[r²SCAN+rVV10] tetragonal CsMnSe2 (space group I-4m2): density = 4.84 g/cm³, energy above competing phases = 149 meV/atom, cohesive energy = 3.40 eV/atom, states at Fermi level = 0.46 per eV per atom
[PBE] RbNdTe2 (space group R-3m): density = 5.01 g/cm³, energy above competing phases = -118 meV/atom
[r²SCAN+rVV10] trigonal LiHoP2S6 (space group P-31c): density = 3.23 g/cm³, energy above competing phases = 7 meV/atom
[r²SCAN] cubic Li4Al3H13 (space group P-43m): density = 0.44 g/cm³, cohesive energy = 2.56 eV/atom
[PBE] tetragonal manganese distannide (space group I4/mcm): density = 8.04 g/cm³, energy above competing phases = 33 meV/atom, cohesive energy = 3.38 eV/atom, states at Fermi level = 0.60 per eV per atom
[r²SCAN] Fe6Co9Cu (space group Pm-3m): density = 8.52 g/cm³, energy above competing phases = 35 meV/atom, cohesive energy = 4.78 eV/atom, states at Fermi level = 0.30 per eV per atom
[r²SCAN+rVV10] cubic spinel zinc thioindate: density = 4.72 g/cm³, energy above competing phases = -9 meV/atom, cohesive energy = 3.59 eV/atom; vs lab value: density 4.74 g/cm³ (spinel, prepared at 40 kbar and 670 K, quenched)
[PBE] CePt3 (space group Pm-3m): density = 16.60 g/cm³, energy above competing phases = -73 meV/atom, cohesive energy = 6.20 eV/atom, states at Fermi level = 0.56 per eV per atom
[r²SCAN+rVV10] hexagonal bismuth tellurium chloride (space group P6_3mc): density = 6.24 g/cm³, energy above competing phases = -27 meV/atom, cohesive energy = 2.84 eV/atom
[r²SCAN] trigonal Ti4Ni9Pd3 (space group P-3m1): density = 8.74 g/cm³, energy above competing phases = 58 meV/atom, cohesive energy = 5.01 eV/atom, states at Fermi level = 0.19 per eV per atom
[r²SCAN] Mg3CoO4 (space group Pm-3m): density = 4.36 g/cm³, energy above competing phases = 37 meV/atom, cohesive energy = 5.14 eV/atom
[r²SCAN] trigonal GeSi2As (space group P-3m1): density = 3.74 g/cm³, energy above competing phases = 41 meV/atom, cohesive energy = 4.04 eV/atom
[r²SCAN] trigonal Mn2Co2IrSb (space group P-3m1): density = 10.96 g/cm³, cohesive energy = 4.48 eV/atom, states at Fermi level = 0.262 per eV per atom
[r²SCAN+U] rhombohedral Sr2CrRuO6 (space group R-3): density = 5.99 g/cm³, energy above competing phases = -59 meV/atom
[PBEsol] matlockite (PbFCl) (space group P4/nmm): density = 7.325 g/cm³, mean distance to the nearest neighbour = 2.699 Å, lattice constant a = 4.063 Å, lattice constant c = 7.185 Å, mean distance from the Pb site to its 4 nearest neighbours = 2.519 Å; vs lab value: density 7.21 g/cm³ (matlockite), a = 4.106, c = 7.23 Å (matlockite, 299 K, X-ray diffraction)
[PBEsol] Cr3Si-type trimolybdenum silicide: density = 9.131 g/cm³, mean distance to the nearest neighbour = 2.503 Å, lattice constant a = 4.862 Å, mean distance from the Si site to its 12 nearest neighbours = 2.718 Å; vs lab value: density 8.8 g/cm³ (cubic), a = 4.89 Å
[r²SCAN] half-Heusler MgPdSb (space group F-43m): density = 6.72 g/cm³, energy above competing phases = -52 meV/atom, cohesive energy = 3.45 eV/atom, states at Fermi level = 0.40 per eV per atom
[PBE] rhombohedral CsPt2S3 (space group R-3m): density = 6.38 g/cm³, energy above competing phases = -48 meV/atom, cohesive energy = 4.21 eV/atom
[r²SCAN] cubic Ba2SrWO6 (space group F-43m): density = 6.23 g/cm³, energy above competing phases = 242 meV/atom, cohesive energy = 5.84 eV/atom
[r²SCAN] Na3SbS3 (space group P213): density = 2.93 g/cm³, energy above competing phases = 8 meV/atom, cohesive energy = 3.13 eV/atom
[r²SCAN] orthorhombic Hf3Os2Ge3 (space group Cmcm): density = 13.66 g/cm³, energy above competing phases = 129 meV/atom, cohesive energy = 6.41 eV/atom, states at Fermi level = 0.50 per eV per atom
[r²SCAN+D4] orthorhombic LuCuS2 (space group Pnma): density = 6.45 g/cm³, energy above competing phases = -14 meV/atom
[r²SCAN+D3] rhombohedral yttrium triamide (space group R3c): density = 2.44 g/cm³
[PBEsol] Li2PtGa (space group F-43m): density = 8.613 g/cm³, mean distance to the nearest neighbour = 2.594 Å, lattice constant a = 5.990 Å, mean distance from the Ga site to its 8 nearest neighbours = 2.594 Å; vs lab value: a = 6.069 Å (diffraction)